moncheite (PtTe2): calculated and measured properties

### Lattice constant c
| source | value | notes |
|---|---|---|
| DFT-PBE | 5.37 Å | calculated |
| r²SCAN+D3(BJ) | 5.262 Å | calculated |
| DFT (LDA) | 5.044 Å | calculated |
| PBE+D3(BJ) | 5.081 Å | calculated |
| DFT-PBEsol | 5.143 Å | calculated |
| DFT-r2SCAN | 5.517 Å | calculated |
| r²SCAN+rVV10 | 5.302 Å | calculated |
| rVV10 | 5.415 Å | calculated |
| rev-vdW-DF2 | 5.242 Å | calculated |
| lab | 5.212 Å | CdI2 type |
| lab | 5.2 Å | CdI2 type (C6) |
| lab | 5.221 Å | Cd(OH)2 type, 293 K, X-ray powder diffraction |

### Volume
| source | value | notes |
|---|---|---|
| PET-OMat-S (machine-learned potential) | 26.07 Å³/atom | calculated |
| revTPSS | 24.72 Å³/atom | calculated |
| rev-vdW-DF2 | 25.09 Å³/atom | calculated |
| rVV10 | 26.58 Å³/atom | calculated |
| TPSS | 25.46 Å³/atom | calculated |
| DFT-HSE06 | 25.2 Å³/atom | calculated |
| DFT-PBEsol | 24.22 Å³/atom | calculated |
| r²SCAN+SOC | 26.29 Å³/atom | calculated |
| DFT (LDA) | 23.79 Å³/atom | calculated |
| SG4 | 23.82 Å³/atom | calculated |
| r²SCAN+D4 | 25.15 Å³/atom | calculated |
| SevenNet-l3i5 (machine-learned potential) | 26.12 Å³/atom | calculated |
| WC | 24.42 Å³/atom | calculated |
| DFT-PBE | 25.93 Å³/atom | calculated |
| lab | 24.43 Å³/atom | diffraction |

### Entropy at 300 K
| source | value | notes |
|---|---|---|
| DFT-PBEsol | 121.8 J/(K mol PtTe2) | calculated |
| lab | 122 J/(mol K) | standard entropy, 298.15 K, relaxation and adiabatic calorimetry from 2 K |
| lab | 28.92 cal/(mol K) | standard entropy, 298 K |

### Density
| source | value | notes |
|---|---|---|
| DFT-PBEsol | 10.3 g/cm³ | calculated |
| rev-vdW-DF2 | 9.933 g/cm³ | calculated |
| r²SCAN+D3(BJ) | 10.05 g/cm³ | calculated |
| vdW-DF-cx | 10.18 g/cm³ | calculated |
| DFT-PBE | 9.614 g/cm³ | calculated |
| DFT-r2SCAN | 9.56 g/cm³ | calculated |
| r²SCAN+D4 | 9.91 g/cm³ | calculated |
| vdW-DF3-opt2 | 9.98 g/cm³ | calculated |
| rVV10 | 9.377 g/cm³ | calculated |
| PBE+D3(BJ) | 10.35 g/cm³ | calculated |
| r²SCAN+rVV10 | 9.97 g/cm³ | calculated |
| optB88-vdW | 9.63 g/cm³ | calculated |
| optB86b-vdW | 9.96 g/cm³ | calculated |
| DFT (LDA) | 10.63 g/cm³ | calculated |
| lab | 9.8 g/cm³ | CdI2 type, single crystal, slightly Pt-deficient, trace S, hydrostatic weighing |
| lab | 10.16 g/cm³ | moncheite |

### Plasma energy
| source | value | notes |
|---|---|---|
| DFT (LDA) | 5.066 eV | calculated |
| DFT-PBE | 4.163 eV | calculated |
| r²SCAN+rVV10 | 4.08 eV | calculated |
| rev-vdW-DF2 | 4.569 eV | calculated |
| PBE+D3(BJ) | 4.995 eV | calculated |
| optB88-vdW | 4.496 eV | calculated |
| r²SCAN, from the Fermi surface | 4.34 eV | calculated |
| DFT-r2SCAN | 3.55 eV | calculated |
| vdW-DF-cx | 4.716 eV | calculated |
| PBEsol with spin–orbit coupling | 4.5 eV | calculated |
| the bands' velocities (r²SCAN, with PBEsol's spin-orbit correction) | 3.39 eV | calculated |
| DFT-PBEsol | 4.75 eV | calculated |
| r²SCAN, from the optical spectrum | 4.29 eV | calculated |
| r²SCAN+rVV10, from the Fermi surface | 4.08 eV | calculated |
| lab | 3.43 eV | in the basal plane, at 10 K, from infrared reflectivity, on a single crystal |

### Thermal expansion at 300 K
| source | value | notes |
|---|---|---|
| r²SCAN+rVV10 | 11.7 10⁻⁶/K | calculated |
| DFT-PBEsol | 10.03 10⁻⁶/K | calculated |
| lab | 27 10⁻⁶/K | Cd(OH)2 type, powder, along c, 293 to 864 K, high-temperature X-ray diffraction |

### Formation energy
| source | value | notes |
|---|---|---|
| DFT-PBEsol | -0.421 eV/atom | calculated |
| vdW-DF3-opt2 | -0.384 eV/atom | calculated |
| DFT-r2SCAN | -0.429 eV/atom | calculated |
| MACE-MPA-0 (machine-learned potential) | -0.443 eV/atom | calculated |
| SevenNet-l3i5 (machine-learned potential) | -0.426 eV/atom | calculated |
| rev-vdW-DF2 | -0.379 eV/atom | calculated |
| optB86b-vdW | -0.376 eV/atom | calculated |
| r²SCAN+D3(BJ) | -0.439 eV/atom | calculated |
| PBE+D3(BJ) | -0.398 eV/atom | calculated |
| vdW-DF-cx | -0.381 eV/atom | calculated |
| PBE+D3(BJ)-ATM | -0.399 eV/atom | calculated |
| DFT (LDA) | -0.423 eV/atom | calculated |
| AM05 | -0.281 eV/atom | calculated |
| DFT-PBE | -0.395 eV/atom | calculated |
| lab | -81 kJ/mol, or -0.28 eV/atom | formation enthalpy, powder, 298.15 K, calorimetry |
| lab | -14 kcal/mol, or -0.202 eV/atom | formation enthalpy, 298 K |

### Lattice constant a
| source | value | notes |
|---|---|---|
| DFT-PBE | 4.086 Å | calculated |
| DFT-PBEsol | 4.044 Å | calculated |
| DFT (LDA) | 4.012 Å | calculated |
| r²SCAN+rVV10 | 4.045 Å | calculated |
| rev-vdW-DF2 | 4.071 Å | calculated |
| r²SCAN+D3(BJ) | 4.04 Å | calculated |
| rVV10 | 4.123 Å | calculated |
| PBE+D3(BJ) | 4.05 Å | calculated |
| DFT-r2SCAN | 4.046 Å | calculated |
| lab | 4.026 Å | Cd(OH)2 type, 293 K, X-ray powder diffraction |

### Heat capacity at 300 K
| source | value | notes |
|---|---|---|
| r²SCAN+rVV10 | 74.1 J/(K mol PtTe2) | calculated |
| DFT-PBEsol | 74.04 J/(K mol PtTe2) | calculated |
| lab | 75.12 J/(mol K) | heat capacity, 298.15 K, adiabatic calorimetry |
| lab | 75.4 J/(mol K) | heat capacity, moncheite, 298 K |
| lab | 75.51 J/(mol K) | heat capacity, 301 K |